According to a calculation of Ce³⁺'s light (r²SCAN+U ΔSCF and a learned potential's force constants), BaCaSiO₄ (Pnma) has a width per band of the emission doublet of trivalent cerium at room temperature of 282 meV. According to r²SCAN+U, La₃Mn₂Sb₃O₁₄ (R3̄m) has an E_f of -2.60 eV/atom. According to PBEsol, SrNi₂GeAs (I4mm) has a volumetric mass density of 6.82 g/cm^3, a formation energy with respect to competing phases of 20 meV per atom and a total DOS at the Fermi energy of 0.66 per eV per atom. At the r²SCAN level, Sr₂Ca₃Si₄ (P2₁/c) shows an E_f of -0.54 eV/atom. At the r²SCAN+rVV10 level, Ba₆Pt₂PI₃ (C2/m) shows a zz component of the P electric-field-gradient tensor in its principal axis system of 0.88 ×10²¹ V/m² and an asymmetry parameter of the electric field gradient at P of 0.03. According to r²SCAN+rVV10, Ca₂InBi₃ (C2/c) has a spectral reflectance R(λ) at 450 nm of 51 %, a spectral reflectance R(λ) at 550 nm of 55 %, a spectral reflectance R(λ) at 633 nm of 62 % and a spectral reflectance R(λ) at 650 nm of 63 %. According to r²SCAN, BaAg₂VS₄ (I222) has a volume per atom of 23.6 Å³/atom. According to r²SCAN, Pd5Au2In (I4/mmm) has a Pd 4d PDOS at E_F (states/eV/Pd atom) of 0.62, an Au 5d PDOS at E_F (states/eV/Au atom) of 0.14, an In 5s PDOS at E_F (states/eV/In atom) of 0.11 and an In 5p PDOS at E_F (states/eV/In atom) of 0.12. According to PBEsol with the coupling to phonons, BaSmAl₄ (F4̄3m) has a Sommerfeld constant γ of 9.72 mJ/(mol K²). According to r²SCAN, Y₂Ti₂Co₁₅ (R3̄m) has a zz component of the Y electric-field-gradient tensor in its principal axis system of 3.94 ×10²¹ V/m², an asymmetry parameter of the electric field gradient at Y of 0.00, a zz component of the Ti electric-field-gradient tensor in its principal axis system of 3.59 ×10²¹ V/m², an asymmetry parameter of the electric field gradient at Ti of 0.00, a magnitude of the Ti quadrupole coupling constant of 21.4 MHz and a highest-frequency Ti NQR line of 4.59 MHz. According to r²SCAN+rVV10, tetragonal AlInAs₂(100) [zincblende (110)] grown on orthorhombic BaCu₂S₂(001) has a work of separation W_sep of 1.19 J/m², a shortest interfacial contact distance of 2.20 Å and an interface dipole potential of -0.0739 eV. According to r²SCAN, LaPt₆B₂ (P6/mmm) (remark: metallic, and in good metals electrons carry most of the heat) has a ratio of bulk modulus to shear modulus of 3.72, a P-wave velocity V_P of 4.14 km s⁻¹, a shear wave velocity of 1.84 km s⁻¹, a mean sound velocity v_m of 2.08 km s⁻¹, a θ_D of 241 K and a minimum phonon thermal conductivity of 0.66 W/(m K). According to r²SCAN, Y₈NiIn₃ (P6₃mc) has a minimum Y–Ni interatomic distance of 2.68 Å and a minimum Y–In interatomic distance of 3.09 Å. At the r²SCAN level, PdVSe₄ (P6₃/mmc) (remark: the magnetic order is undecided) shows a net magnetic moment μ of 0.00 μB/atom. At the r²SCAN+rVV10 level, Y4SiTe3 (P2/c) shows an Y 4d PDOS at E_F (states/eV/Y atom) of 0.62, a Si 3p PDOS at E_F (states/eV/Si atom) of 0.068, a Te 5s PDOS at E_F (states/eV/Te atom) of 0.003 and a Te 5p PDOS at E_F (states/eV/Te atom) of 0.059. At the r²SCAN level, RbLiSiH6 (P312) shows an E above hull of 43 meV per atom, a crystal binding energy relative to isolated atoms of 2.53 eV/atom and a volumetric mass density of 1.85 g/cm^3. At the r²SCAN+rVV10 shifted to the HSE06 gap level, CsCu₂SnCl₈ (P1̄) shows a refractive index (589 nm, 31° from c) of 1.81, a real part of the refractive index at 589 nm with the electric field 35° off the b axis of 1.87 and a 589 nm refractive index along an indicatrix axis inclined at 28° to a of 2.12. At the r²SCAN level, V2Rh3Ir3 (Pmmm) shows a ⟨q_Bader⟩(V) of 1.36 e, a ⟨q_Bader⟩(Rh) of -0.31 e and a ⟨q_Bader⟩(Ir) of -0.60 e. At the LDA level, Sc₃Te₄ (C2/m) shows a volume per atom of 26.9 Å³/atom. At the r²SCAN level, Hf8Pd3Ag (P4/mmm) shows an average interband contribution to Im(ε) in the 800–2500 nm range of 30. According to r²SCAN, recoil-free γ-ray resonance absorption by gadolinium-155 in GdAg₆O₈Cl (Fm3̄m) has a Gd isomer shift relative to the SmPd₃ source of 0.51 mm/s and a quadrupole coupling eQV_zz at the Gd site of 0.00 mm/s. At the HSE06 level, Rb₂KNaBr₄ (P2/m) shows a calculated minimum direct energy gap of 5.41 eV, a calculated electronic band gap E_g with SOC included of 5.23 eV and a calculated SOC-corrected minimum direct gap of 5.23 eV. According to HSE06, p-type carriers in NaNdS₂ (R3̄m) has a Seebeck coefficient α for a doping density of 1e+18/cm³ at 600 K of 732 μV/K, a Seebeck coefficient α for a doping density of 1e+19/cm³ at 600 K of 534 μV/K, a Seebeck coefficient α for a doping density of 1e+20/cm³ at 600 K of 337 μV/K and a Seebeck coefficient α for a doping density of 1e+21/cm³ at 600 K of 155 μV/K. At the r²SCAN+rVV10 level, chalcopyrite Ga₂SbAs shows a thermal pressure coefficient along the a axis at room temperature of 1.2 MPa/K, a ∂P_b/∂T at constant strain at room temperature of 1.2 MPa/K and a c-axis thermal pressure coefficient at room temperature of 1.2 MPa/K.